DFT results

tetragonal BaSrMg2Si2 (P4mm, #99) by r2SCAN meta-GGA (remark: without LO-TO splitting) -> highest Γ-point phonon frequency 296 1/cm
triclinic C20H24N4O6 (P-1, #2) by r2SCAN+rVV10 -> CBM effective mass 21.00 m_0
RbLiHfS3 (Cmcm), Ba on Rb's site, in the growth that favours it most by r2SCAN with HSE06 band edges (remark: further charges may be stable) -> defect formation energy ΔH_D,q (q = +1, E_F = E_V) -1.98 eV, defect formation energy ΔH_D,q (q = 0, E_F = E_V) 0.52 eV
β-zirconium diiodide, p-type carriers by HSE06+SOC -> Seebeck coefficient S at T = 300 K and doping concentration 1e+18 cm⁻³ 524 μV/K, Seebeck coefficient S at T = 300 K and doping concentration 1e+19 cm⁻³ 328 μV/K, Seebeck coefficient S at T = 300 K and doping concentration 1e+20 cm⁻³ 155 μV/K, Seebeck coefficient S at T = 300 K and doping concentration 1e+21 cm⁻³ 66 μV/K
monoclinic Ca3MoO6 (C2/m, #12), p-type carriers by r2SCAN+SOC (remark: The holes are so heavy that they may hop rather than move in bands, which the calculation assumes) -> Seebeck coefficient S at T = 900 K and doping concentration 1e+18 cm⁻³ 896 μV/K, Seebeck coefficient S at T = 900 K and doping concentration 1e+19 cm⁻³ 698 μV/K, Seebeck coefficient S at T = 900 K and doping concentration 1e+20 cm⁻³ 500 μV/K, Seebeck coefficient S at T = 900 K and doping concentration 1e+21 cm⁻³ 301 μV/K
monoclinic SbSeO (C2, #5), free-standing 2D crystal, 3 ML by rev-vdW-DF2 -> calculated band gap 1.18 eV
hafnon (hafnium silicate) by r2SCAN meta-GGA -> m_h* (ab plane) 1.9 m_0, c-axis hole effective mass 6.1 m_0
Ba5Nb4O15 (P-3m1) by r2SCAN meta-GGA -> average volume per atom 14.4 Å³ per atom [observed: volume 14.28 Å³/atom (298 K, diffraction)]
cubic LaAg4Sn (F-43m, #216) by r2SCAN meta-GGA -> real relative permittivity (n² − k²) at 633 nm -13, ε″(633 nm) 31
Cu3GaV4O14 (P1) by r2SCAN+U -> distance to the convex hull 9 meV atom⁻¹, D_calc 3.98 g/cm³
L12 TiIr3 by r2SCAN meta-GGA -> shear modulus 184 GPa, Young's modulus E 463 GPa, ν 0.26, D_calc 18.2 g/cm³, B 320 GPa, universal elastic anisotropy (A_U) 0.74
triclinic KNa(O2)3 (P-1, #2) by r2SCAN shifted to the HSE06 gap -> n_∞ 2.19, optical permittivity ε_opt 4.80, static electronic birefringence 0.326, birefringence at 589 nm 2.480, photon energy at which the direct absorption coefficient reaches 1 μm⁻¹ 1.42 eV, calculated absorption edge offset above E_g 0.04 eV
hexagonal Rb3Ir2H9 (P63/mmc, #194) by r2SCAN meta-GGA -> distance to the convex hull 0.0 meV atom⁻¹, cohesive energy of the solid 3.07 eV/atom, D_calc 4.70 g/cm³, formation energy with SOC -0.390 eV/atom
orthorhombic KCO2H (Cmcm, #63), +1% (100) biaxial strain by AM05 -> calculated smallest direct gap 4.365 eV
Fe3Ge (Pm-3m), +1% uniaxial strain along [001] by PBEsol+DMFT -> maximum long-time d-shell magnetic moment in the paramagnetic phase 1.557 μB, maximum equal-time d-shell moment 2.200 μB, ratio of the quasiparticle effective mass to the band mass 3.950
Zr0.743Po0.257O2 (Fm-3m), random alloy by r2SCAN meta-GGA (remark: The cell didn't keep the structure that is given, since its atoms lie 0.38 Å (rms) from their sites, so its values are those of a distorted form) -> formation enthalpy -3.00 eV/atom
Na2BaAs4 (C2/c) by r2SCAN+rVV10 -> m_h* (3° from c) 0.19 m_0, b-axis hole effective mass 0.64 m_0, hole effective mass at 3 degrees from the direction perpendicular to the bc plane 1.2 m_0
Y3C, (11-20) film, about 7 Å thick, with La for the outermost Y by HSE06 hybrid DFT -> workfunction 2.45 eV
rhombohedral CaMg2Au2Zn2 (R-3m, #166) by r2SCAN meta-GGA -> wavelength at the reflectance minimum 460 nm, minimum reflectance of the dip 47 %
triclinic C8H6ClI (P1, #1) by HSE06 hybrid DFT -> calculated min. direct gap 3.61 eV, calculated band gap with SOC 3.58 eV, calculated SOC-corrected minimum direct gap 3.59 eV
HgCd3STe3 (R3m) by rev-vdW-DF2 -> average volume per atom 33.8 Å³ per atom
CaZnF4 (I41/a), holes by HSE06+SOC (remark: The holes are so heavy that they may hop rather than move in bands, which the calculation assumes) -> peak thermoelectric power factor per relaxation time at 300 K 16 ×10¹⁰ W/(m K² s), peak thermoelectric power factor per relaxation time at 600 K 17 ×10¹⁰ W/(m K² s), peak thermoelectric power factor per relaxation time at 900 K 16 ×10¹⁰ W/(m K² s)
orthorhombic BaPd4B (Pnma, #62) by r2SCAN meta-GGA -> Drude plasma frequency in the a direction 3.7 eV, ω_p (E ∥ b) 2.6 eV, c-axis plasma frequency 1.9 eV
monoclinic Na7BiO6 (C2/m, #12) by r2SCAN meta-GGA -> distance to the convex hull 15 meV atom⁻¹, cohesive energy of the solid 3.38 eV/atom, D_calc 4.02 g/cm³, formation energy with SOC -1.429 eV/atom
tetragonal CaRhAl5 (P4/mmm, #123), Al-site Ga (12-fold site), 1 out of 20 by r2SCAN meta-GGA (remark: doubtful) -> density of electronic states g(E) within roughly 0.4 eV on either side of the Fermi level 0.327 states/eV per atom
bcc Mo(100) deposited on cubic CsH(100), lattice match 3 by r2SCAN+rVV10 (remark: this method failed a lab check: work of separation) -> W_sep 1.09 J m-2
NbRuRhPt (Pmmm) by r2SCAN meta-GGA -> V_zz(Nb) -0.54 ×10²¹ V/m², Nb quadrupolar coupling constant C_Q (absolute value) 4.20 MHz, maximum niobium nuclear quadrupole resonance (NQR) frequency 0.690 MHz, V_zz(Ru) -3.96 ×10²¹ V/m²
triclinic Na2LaHgF8 (P-1, #2) by r2SCAN meta-GGA -> depth of the opposite-spin VBM below the overall VBM 0.19 eV, absolute difference between majority- and minority-spin CBM energies 3.75 eV
Cs2SrMnBr6 (P-3m1) by SOGGA -> CBM effective mass 2.48 m_0
monoclinic Y4Co3C5 (C2/m, #12) by r2SCAN meta-GGA -> average volume per atom 14.7 Å³ per atom
CuAu5Si (P4/mmm) by r2SCAN meta-GGA -> plasma energy ħω_p 7.11 eV, rms band velocity at the Fermi level 10.5 ×10⁵ m/s, ρλ 10.9 ×10⁻¹⁶ Ω m², lowest free-carrier plasma energy 7.08 eV, maximum plasma frequency 7.18 eV, resistivity × MFP along the best axis 10.8 ×10⁻¹⁶ Ω m²
tetragonal Ti3V2Zn (P4/mmm, #123) by r2SCAN meta-GGA -> plasma energy ħω_p 1.63 eV, rms band velocity at the Fermi level 2.29 ×10⁵ m/s, ρλ 45.8 ×10⁻¹⁶ Ω m², lowest free-carrier plasma energy 1.62 eV, maximum plasma frequency 1.66 eV, resistivity × MFP along the best axis 42.9 ×10⁻¹⁶ Ω m²